crystal & space group & system & functional & result & experiment \\
\hline
rocksalt SrTe & - & - & PET-OMAD-S (machine-learned potential) & Hill shear modulus 20.37 GPa; E_VRH 50.55 GPa; C11 80.71 GPa; C12 8.36 GPa; C44 13.60 GPa; highest Γ-point phonon frequency of the simulation cell 126.3 cm-1 & - \\
marcasite FeTe₂ & - & - & PBEsol & Hill shear modulus 81.68 GPa; E_VRH 196.8 GPa; ν (Hill average) 0.205; polycrystalline P-wave velocity 5.101 km/s; polycrystalline shear wave velocity 3.109 km/s; elastic-constant Debye temperature T_D 374.3 K & - \\
ThBiTe & P4/nmm, no. 129 & - & PET-OMat-S (machine-learned potential) & Hill shear modulus 27.44 GPa; E_VRH 72.20 GPa; C11 95.99 GPa; C12 68.24 GPa; C13 36.69 GPa; C33 113.9 GPa & - \\
SrZn₂N₂ & P3̄m1, no. 164 & - & PBE & Hill shear modulus 74.53 GPa; E_VRH 182.2 GPa; C11 203.7 GPa; C12 48.28 GPa; C13 68.44 GPa & - \\
NaYS₂ & R3̄m, no. 166 & - & PET-OMAD-S (machine-learned potential) & Hill shear modulus 32.07 GPa; E_VRH 78.49 GPa; C11 104.1 GPa; C12 28.12 GPa; C13 23.87 GPa; C33 73.14 GPa & - \\
rocksalt MgS & Fm3̄m, no. 225 & under uniaxial strain of -1.5% in the [110] direction & PBEsol & Hill shear modulus 56.21 GPa; E_VRH 137.0 GPa; strain energy per atom 1.708 meV/atom; uniaxial stress (+ tensile, − compressive) -2.079 GPa; ν (Hill average) 0.218 & - \\
IrCuAl₂ & P4/mmm, no. 123 & - & PET-OMat-S (machine-learned potential) & Hill shear modulus 64.23 GPa; E_VRH 169.9 GPa; C11 237.2 GPa; C12 110.5 GPa; C13 142.8 GPa; C33 174.6 GPa & - \\
c-BAs & - & - & PET-OMAD-S (machine-learned potential) & Hill shear modulus 107.7 GPa; E_VRH 254.8 GPa; C11 243.3 GPa; C12 79.04 GPa; C44 129.2 GPa; ν (Hill average) 0.183 & shear modulus 128 GPa (zinc blende, single crystal, from measured elastic constants), Young's modulus 388 GPa (cubic, single crystal), C11 291 GPa (single crystal, 295 K, picosecond interferometry), C12 79.5 GPa (zinc blende, single crystal, from C11 and literature bulk modulus), C44 149 GPa (zinc blende, single crystal, 300 K, picosecond ultrasonics with literature bulk modulus), Poisson's ratio 0.22 (cubic) \\
Al₄P₃N & R3m, no. 160 & - & PBEsol & Hill shear modulus 44.34 GPa; E_VRH 115.5 GPa; C11 152.9 GPa; C12 68.97 GPa; C13 56.83 GPa & - \\
CsCl & R3̄m, no. 166 & - & PET-OMAD-S (machine-learned potential) & Hill shear modulus 10.53 GPa; E_VRH 26.44 GPa; C11 36.80 GPa; C12 8.64 GPa; C44 8.65 GPa; ν (Hill average) 0.256 & CsCl (Pm-3m): shear modulus 10.1 GPa; CsCl (cubic, Pm-3m): Young's modulus 25 GPa (polycrystal, 293 K), Poisson's ratio 0.27 (polycrystal, 293 K) \\
Rb₃PtO₂ & P4₂/mnm, no. 136 & - & SevenNet-0+D3(BJ) (machine-learned potential) & Hill shear modulus 9.00 GPa; E_VRH 24.28 GPa; C11 43.92 GPa; C12 33.41 GPa; C13 14.43 GPa; C33 37.12 GPa & - \\
HfTiVN₃ & P3m1, no. 156 & - & PET-MAD-S 1.6 (machine-learned potential) & Hill shear modulus 144.1 GPa; E_VRH 361.1 GPa; C11 416.4 GPa; C12 140.4 GPa; C13 166.7 GPa; C33 411.8 GPa & - \\
CdHgZnTe₃ & Imm2, no. 44 & - & PET-OMat-S (machine-learned potential) & Hill shear modulus 15.58 GPa; E_VRH 40.87 GPa & - \\
TiMoN2 & R-3m & - & MACE-MPA-0 (machine-learned potential) & Hill shear modulus 114.1 GPa; E_VRH 301.1 GPa; C11 445.3 GPa; C12 195.4 GPa; C13 206.8 GPa; C33 398.3 GPa & - \\
GaB₃P₄ & P4̄3m, no. 215 & - & PET-OMAD-S (machine-learned potential) & Hill shear modulus 94.85 GPa; E_VRH 230.9 GPa; C11 234.2 GPa; C12 86.99 GPa; C44 112.4 GPa; ν (Hill average) 0.217 & - \\
PtS & P4₂/mmc, no. 131 & at a pressure of 2.5 GPa & PBEsol & Hill shear modulus 32.09 GPa; E_VRH 90.28 GPa; C11 223.3 GPa; C12 75.24 GPa; C13 154.8 GPa & - \\
HgPb₃F₈ & Pm3̄m, no. 221 & - & PBEsol & Hill shear modulus 22.48 GPa; E_VRH 61.87 GPa; highest Γ-point phonon frequency of the simulation cell 332.7 cm-1; alloy formation enthalpy from the Fm3̄m parent compounds PbF₂ and HgF₂ -3.148 meV/atom; ν (Hill average) 0.376; polycrystalline P-wave velocity 3.693 km/s & - \\
rocksalt LiH & - & - & PBE & Hill shear modulus 42.51 GPa; E_VRH 91.67 GPa; C11 82.78 GPa; C12 12.95 GPa; C44 48.49 GPa; highest Γ-point phonon frequency of the simulation cell 1032 cm-1 & shear modulus 36 GPa (isotropic average of measured elastic constants), Young's modulus 77.6 GPa (powder, ultrasonic pulse-echo), C11 66.33 GPa (single crystal, 298 K, natural Li isotopes, adiabatic), C12 14.93 GPa (single crystal, 298 K, 7Li isotope, adiabatic), C44 45.01 GPa (single crystal, 298 K, natural Li isotopes, adiabatic) \\
ordered Sc₀.₂₅Ga₀.₅Al₀.₂₅N & P4̄2m, no. 111 & - & PET-OMat-S (machine-learned potential) & Hill shear modulus 76.23 GPa; E_VRH 197.3 GPa; C11 228.1 GPa; C12 128.6 GPa; C13 125.2 GPa; C33 224.0 GPa & - \\
rocksalt PbSe & - & - & PBEsol & Hill shear modulus 30.42 GPa; E_VRH 76.81 GPa; C11 138.8 GPa; C12 11.49 GPa; C44 17.62 GPa & shear modulus 26.2 GPa (isotropic average of measured elastic constants), Young's modulus 66.9 GPa (clausthalite), C11 123.7 GPa (300 K), C12 19 GPa (300 K), C44 15.91 GPa (298 K) \\
Li₂PtAl & F4̄3m, no. 216 & - & PET-OMAD-S (machine-learned potential) & Hill shear modulus 37.82 GPa; E_VRH 99.04 GPa; C11 111.9 GPa; C12 73.92 GPa; C44 59.78 GPa; ν (Hill average) 0.309 & - \\
YNi2B2C & I4/mmm & - & PET-OMAD-S (machine-learned potential) & Hill shear modulus 88.11 GPa; E_VRH 229.1 GPa; C11 328.8 GPa; C12 127.2 GPa; C13 132.3 GPa; C33 279.2 GPa & C11 284 GPa (300 K, time of flight), C12 157 GPa (300 K, ultrasound), C13 125 GPa (300 K, ultrasound), C33 261 GPa (single crystal, 300 K, resonant ultrasound spectroscopy) \\
NaInSe₂ & R3̄m, no. 166 & - & PET-OMAD-S (machine-learned potential) & Hill shear modulus 22.99 GPa; E_VRH 58.03 GPa; C11 81.36 GPa; C12 30.30 GPa; C13 23.66 GPa; C33 55.81 GPa & - \\
zincblende BeS & F4̄3m, no. 216 & - & r2SCAN & Hill shear modulus 69.05 GPa; E_VRH 167.1 GPa; C11 162.1 GPa; C12 62.83 GPa; C44 86.18 GPa & - \\
Pd & Fm3̄m, no. 225 & - & WC & Hill shear modulus 50.26 GPa; E_VRH 139.4 GPa; C11 241.3 GPa; C12 188.6 GPa; C44 77.31 GPa; ν (Hill average) 0.387 & shear modulus 46.15 GPa (cubic, 298 K), Young's modulus 121 GPa (fcc, 293 K, dynamic), C11 227.1 GPa (cubic, single crystal), C12 176.1 GPa (fcc, 0 K), C44 72 GPa (cubic, single crystal, 298 K, adiabatic), Poisson's ratio 0.39 (fcc) \\
BaY₂Zr & P6̄m2, no. 187 & - & PET-MAD-S 1.6 (machine-learned potential) & Hill shear modulus 11.03 GPa; E_VRH 29.46 GPa; C11 52.48 GPa; C12 31.62 GPa; C13 10.19 GPa; C33 60.48 GPa & - \\
cubic BaF2 & Fm-3m & - & PBEsol & Hill shear modulus 25.94 GPa; E_VRH 68.36 GPa; C11 96.64 GPa; C12 45.59 GPa; C44 26.21 GPa & shear modulus 25.1 GPa (fluorite), Young's modulus 65 GPa, C11 91.99 GPa (single crystal, 298 K), C12 41 GPa (293 K), C44 25.4 GPa (single crystal, 300 K, adiabatic) \\
AuPd₂Sn & P6̄m2, no. 187 & - & MACE-MPA-0 (machine-learned potential) & Hill shear modulus 16.44 GPa; E_VRH 46.26 GPa; C11 83.02 GPa; C12 74.48 GPa; C13 104.9 GPa; C33 179.1 GPa & - \\
ScInAlN₃ & P3m1, no. 156 & under uniaxial strain of +2% in the [0001] direction & PBEsol & Hill shear modulus 120.5 GPa; E_VRH 301.3 GPa; C11 397.8 GPa; C12 130.7 GPa; C13 80.51 GPa & - \\
scheelite SrWO₄ & I4₁/a, no. 88 & - & PBEsol & Hill shear modulus 31.99 GPa; E_VRH 83.53 GPa; C11 120.2 GPa; C12 64.67 GPa; C13 44.10 GPa; C33 104.2 GPa & - \\
antifluorite Li2S & Fm-3m & - & LDA & Hill shear modulus 36.33 GPa; E_VRH 86.35 GPa; C11 92.38 GPa; C12 23.07 GPa; C44 37.50 GPa; highest Γ-point phonon frequency of the simulation cell 520.4 cm-1 & - \\
HfZrB2 & P4/mmm & - & MACE-MPA-0 (machine-learned potential) & Hill shear modulus 80.96 GPa; E_VRH 207.2 GPa; C11 260.0 GPa; C12 152.9 GPa; C13 54.41 GPa; C33 368.0 GPa & - \\